Simulation summary

NiPt₈Au₂ intermetallic (C2/m) by r²SCAN → volume 15.4 Å³/atom
Hf3GeO8 (P-43m), Cr on Hf's site by r2SCAN with HSE06 band edges → transition level above valence band (-2/-4) 5.59 eV
ZrAgAl intermetallic (P-6m2), uniaxial strain ε = +0.75% along [0001] by r²SCAN → lowest optical phonon at the zone centre (negative if imaginary) 108.5 cm⁻¹
U₂SbN₂ (I4/mmm) by r²SCAN → volume 18.7 Å³/atom; vs measured: volume 18.70 Å³/atom (diffraction)
Pd₁₄GaSn intermetallic (P4/mmm) by r²SCAN → states at the Fermi level per eV per atom of its element (Pd 4d) 0.90, states at the Fermi level per eV per atom of its element (Ga 4s) 0.053, states at the Fermi level per eV per atom of its element (Ga 4p) 0.19, states at the Fermi level per eV per atom of its element (Sn 5s) 0.073, states at the Fermi level per eV per atom of its element (Sn 5p) 0.22
UNiO4 (Imma), neutral U vacancy, 24-atom cell by r²SCAN (remark: doubtful: the moment doesn't fit the electron count, so bands are partly filled on this k-mesh) → net spin moment of the cell 4.667 μB, largest spin moment on one atom 1.101 μB
rubidium manganese iron hydride Rb₂MnFeH₆ (P-3m1) by r²SCAN → electron density of states mass 1.7 m_e, effective density of conduction states at 300 K 5.7e+19 per cm³, distance to the next conduction band of its spin 0.16 eV, distance to the conduction bottom of the other spin 0.05 eV, hole mass 8.7 m_e, hole density of states mass 10 m_e
barium mercury sulfide Ba₂HgS₅ (Pnma) by BEEF-vdW → volume 29.2 Å³/atom; vs measured: volume 27.67 Å³/atom (293 K, diffraction)
copper zinc aluminum sulfide CuZn₂AlS₄ (I-42m) by r²SCAN → gap slope with pressure 74.5 meV/GPa, calculated gap slope with log volume -6.19 eV, calculated least direct gap slope with log volume -6.19 eV, hydrostatic bulk modulus 83.1 GPa
rubidium sodium magnesium telluride RbNaMgTe₂ (I-4m2) by r2SCAN+rVV10 → calculated band gap 2.40 eV
iron gallium oxide FeGaO₄ (I4₁md) by PBEsol+DMFT → largest lasting moment of a d shell in the paramagnet 2.848 μB, largest instantaneous moment of a d shell 3.114 μB
Ag₂CdGeCl₆ (R3) by r²SCAN (remark: without LO-TO splitting) → highest zone-center phonon frequency 253 cm-1
calcium platinum silicide Ca₃Pt₄Si₄ (Immm) by r²SCAN (remark: metallic, and in good metals electrons carry most of the heat) → bulk over shear modulus 3.05, longitudinal sound speed 4.46 km/s, transverse sound speed 2.13 km/s, mean sound speed 2.40 km/s, Debye temperature 266 K, minimum lattice thermal conductivity 0.68 W/(m K)
NpSeO₅, 2D sheet by SOGGA → electron affinity 5.41 eV
calcium lanthanum palladium germanide CaLaPd₄Ge₂ (P-6m2), (11-20)-oriented surface, 10.9 Å thick film by r²SCAN → calculated band gap 0.00 eV
Cu(SO2)2(PF6)2 (Fdd2) by r²SCAN → mean Bader charge (Cu) 1.45 e, mean Bader charge (P) 4.00 e, mean Bader charge (S) 2.55 e, mean Bader charge (O) -1.21 e, mean Bader charge (F) -0.81 e
InGaTe2 (Cm) by r²SCAN → formation energy -0.45 eV/atom
RbLiZn2O3 (P42/mnm), electrons by HSE06 + SOC → highest power factor over relaxation time (300 K) 2.4 ×10¹⁰ W/(m K² s), highest power factor over relaxation time (600 K) 6.6 ×10¹⁰ W/(m K² s), highest power factor over relaxation time (900 K) 12 ×10¹⁰ W/(m K² s)
Ta2Au (Fmmm) by GGA-PBEsol → density of states within about 0.4 eV of the Fermi level 0.649 states/eV per atom
K on GaP(110) by r2SCAN with HSE06 band edges (remark: this method failed a lab check: a barrier's change between two contacts on one III–V crystal; this method failed a lab check: a barrier's change between two nitrides or other such compounds on Si or Ge) → electron barrier 1.26 eV, hole barrier 0.98 eV
La₅SiTe₄ (I4/m) by r2SCAN+rVV10 → wavelength (dip in reflectance) 620 nm, reflectance (dip in reflectance) 24 %
CoPt₆In intermetallic (P4/mmm) by r²SCAN → site moments (Co) 2.39 μB
LuMoO4 (C2/c) by r2SCAN+U → nearest neighbours (Mo–O) 1.85 Å, nearest neighbours (Lu–O) 2.25 Å
strontium nickel molybdenum oxide Sr₂NiMoO₆ (I4/m) by HSE → calculated band gap 3.45 eV; vs measured: Sr2NiMoO6 (I4/m): band gap 2.1 eV (nanostructure, optical absorption)
TlIO₃ (R3m) by GGA-PBEsol → lowest optical phonon at the zone centre (negative if imaginary) 46.76 cm⁻¹
rubidium iron telluride RbFeTe₂ (C2/c) by GAM → net magnetic moment 0.00 μB/atom
yttrium copper tin sulfide YCuSn₂S₄ (P2/m) by SevenNet-l3i5 (machine-learned potential) → bulk modulus 46 GPa
CdP₂O₆ (C2/c), evaluated at temperature T = 300 K by r²SCAN → lattice thermal conductivity within one 100 nm grain (a) 0.78 W/(m K), lattice thermal conductivity within one 100 nm grain (c) 0.83 W/(m K)
Ca₂Pt₄Ge₃P (P-4m2) by r²SCAN → reflectance (450 nm) 44 %, reflectance (550 nm) 55 %, reflectance (633 nm) 62 %, reflectance (650 nm) 63 %
silver magnesium gallium telluride AgMgGaTe₃ (Cm) by r2SCAN and r2SCAN+rVV10 → electronic permittivity 7.93, ionic permittivity 2.31, refractive index 2.82, birefringence 0.105, reflectance below the gap 0.227, electronic polarisability 31.3 Å³ per formula unit
VWNiIr intermetallic (Pmmm) by r²SCAN → states at Fermi level with spin-orbit coupling 0.55 per eV per atom, cohesive energy with spin-orbit coupling 6.07 eV/atom
amorphous SiO2/largely crystalline HfO2 with an oxide layer of P, at 10.9×10¹⁴ cations/cm² by r2SCAN with HSE06's opening (remark: a learned potential made the glass; this method failed its lab check) → calculated slab gap 4.353 eV